Calculated properties

We ran DFT (PBE) on carbon (C) (space group Fd-3m) and found that its calculated band gap is 4.13 eV. Measurements on it find a band gap of 5.47 eV (diamond, 300 K).
When rosiaite-type lead metaantimonate is calculated with DFT (PBEsol) (remark: without LO-TO splitting), the highest zone-center phonon is 640 cm-1.
We ran r2SCAN meta-GGA on CuTh$_{2}$AsN$_{2}$ (space group P6$_{3}$/mmc) (temperature: 300) and found that its share of the heat-carrying phonons' scattering that is by four-phonon collisions at 300 K by the Boltzmann equation in r2SCAN is 17 % and its free path beyond which half of the heat is carried at 300 K by the Boltzmann equation in r2SCAN is 11.5 nm.
When NaTaN2 (space group R-3m) (-0.8% biaxial strain in the (11-20) plane) is calculated with HSE06@PBE, the calculated smallest direct gap is 3.085 eV.
When sodium ferrate(V) (Na$_{3}$FeO$_{4}$) (space group P2/c) is calculated with r2SCAN meta-GGA, the volume is 10.9 Å³/atom.
When KBi (space group P4/mmm) is calculated with r2SCAN meta-GGA, the least plasma energy over polarisations is 1.88 eV, the share of sunlight that a flat surface absorbs is 30 %, the plasmonic quality −ε1/ε2 at 1550 nm is 6.14, the reflectance at 1550 nm is 68 %, the contrast of the reflectance between polarisations at 1550 nm is 86 points and the ratio of the second-greatest to the greatest of the three principal plasma energies is 1.
When D022 TaNi$_{3}$ is calculated with DFT-LDA, the density of states within about 0.2 eV of the Fermi level is 0.355 states/eV per atom and the mean Fermi velocity is 4.569 10⁵ m/s.
We ran r2SCAN meta-GGA on OsBrF5 (space group P4/n) (remark: the magnetic order is undecided) and found that its largest atomic moment is 0.97 μB, its magnetisation is 0.18 T, its size of the spin polarisation at Fermi level is 100 % and its lead of parallel spins over the best other order is 0.0 meV per magnetic atom.
We ran PBE0@PBE on B4 magnesium selenide (under biaxial strain of -2% in the (0001) plane) and found that its calculated band gap is 4.34 eV. Experiment gives unstrained MgSe (zinc blende, F-43m) a band gap of 4.05 eV (300 K).
When B$_{2}$TeO$_{6}$ (space group P2$_{1}$/c) is calculated with r2SCAN meta-GGA, the electronic permittivity is 3.13, the lowest optical vibration at Γ is 86 cm⁻¹, the highest vibration at Γ, with the longitudinal shift is 1455 cm⁻¹ and the mean frequency of the polar vibrations is 358 cm⁻¹.
When Li$_{4}$BaP$_{2}$ (space group I4$_{1}$/amd) is calculated with DFT (PBEsol), the hole mass (harmonic mean over directions) is 2.687 m_e, the shear modulus (Hill average) is 9.79 GPa, the Young's modulus (Hill average) is 26.45 GPa, the elastic constant C11 is 69.87 GPa and the elastic constant C12 is 2.12 GPa.
We ran r2SCAN meta-GGA on zinc-blende boron monophosphide (under biaxial strain of +3% in the (001) plane) and found that its energy relative to the unstrained cell is 24.86 meV/atom and its mean in-plane stress, positive in tension is 10.95 GPa.
We ran HSE06 hybrid DFT on Na$_{3}$Y(CO$_{3}$)$_{3}$ (space group Ama2) and found that its density is 2.94 g/cm³ and its energy above competing phases is -9 meV/atom.
We ran r²SCAN+rVV10 on BaTe$_{2}$O$_{6}$ (space group P312) and found that its density is 5.43 g/cm³, its energy above competing phases is 139 meV/atom and its cohesive energy is 4.32 eV/atom.
We ran r²SCAN+rVV10 on LiVF$_{6}$ (space group R-3) and found that its volume is 11.3 Å³/atom.
We ran r2SCAN meta-GGA on GaAlN2 (space group P3m1) (+2% biaxial strain in the (11-20) plane, other dimensions held) and found that its electron effective mass is 0.23 m_e.
We ran r²SCAN+D4 on Y(OH)Se (space group P6$_{3}$mc) and found that its formation energy is -2.19 eV/atom.
When PdCuSn$_{2}$ (space group P-3m1) is calculated with DFT (PBEsol), the resistivity times mean free path, ρλ (mean over directions) is 10.21 10⁻¹⁶ Ω m², the resistivity times mean free path, ρλ (in the basal plane) is 9.254 10⁻¹⁶ Ω m², the resistivity times mean free path, ρλ (along c) is 12.85 10⁻¹⁶ Ω m², the Poisson's ratio (Hill average) is 0.352, the longitudinal speed of sound in a polycrystal is 4.147 km/s and the transverse speed of sound in a polycrystal is 1.984 km/s.
When SnBiVO$_{5}$ (space group P-1) is calculated with PBE+U, the formation energy is -2.01 eV/atom.
We ran DFT (PBEsol) on TiRu$_{3}$ (space group I4/mmm) and found that its density of states within about 0.2 eV of the Fermi level is 1.210 states/eV per atom, its mean Fermi velocity is 3.451 10⁵ m/s, its Drude plasma energy (mean over directions) is 6.162 eV, its Drude plasma energy (in the basal plane) is 6.298 eV, its Drude plasma energy (along c) is 5.881 eV and its resistivity times mean free path, ρλ (mean over directions) is 6.048 10⁻¹⁶ Ω m².
When wurtzite indium mononitride (space group P6$_{3}$mc) is calculated with DFT (PBEsol), the shear modulus (Hill average) is 54.16 GPa, the Young's modulus (Hill average) is 143.4 GPa, the elastic constant C11 is 215.6 GPa, the elastic constant C12 is 107.7 GPa, the elastic constant C13 is 88.98 GPa and the elastic constant C33 is 223.0 GPa. Measurements on InN (P63mc) find a C12 of 104 GPa (298 K). Measurements on InN (P63mc) find a C11 of 225 GPa (film, grazing-incidence inelastic x-ray scattering), a C13 of 108 GPa (film, grazing-incidence inelastic x-ray scattering) and a C33 of 265 GPa (film, grazing-incidence inelastic x-ray scattering).
We ran DFT (PBEsol) on Sn$_{3}$SeTe$_{2}$ (space group P-3m1) (+2.4% equibiaxial strain in (0001), other strain components zero) and found that its lowest optical phonon at the zone centre (negative if imaginary) is -40.77 cm⁻¹.
When hafnium silicon telluride (HfSiTe) (space group P4/nmm) is calculated with r2SCAN meta-GGA, the width of the hyperbolic range of photon energy is 0.69 eV, the chroma C* is 6, the lightness L* is 65, the redness a* is 3, the yellowness b* is -5 and the least plasma energy over polarisations is 0.96 eV.
We ran DFT (PBEsol) on In$_{2}$AlNP$_{2}$ (space group Imm2) (remark: without LO-TO splitting) and found that its highest zone-center phonon is 460 cm-1.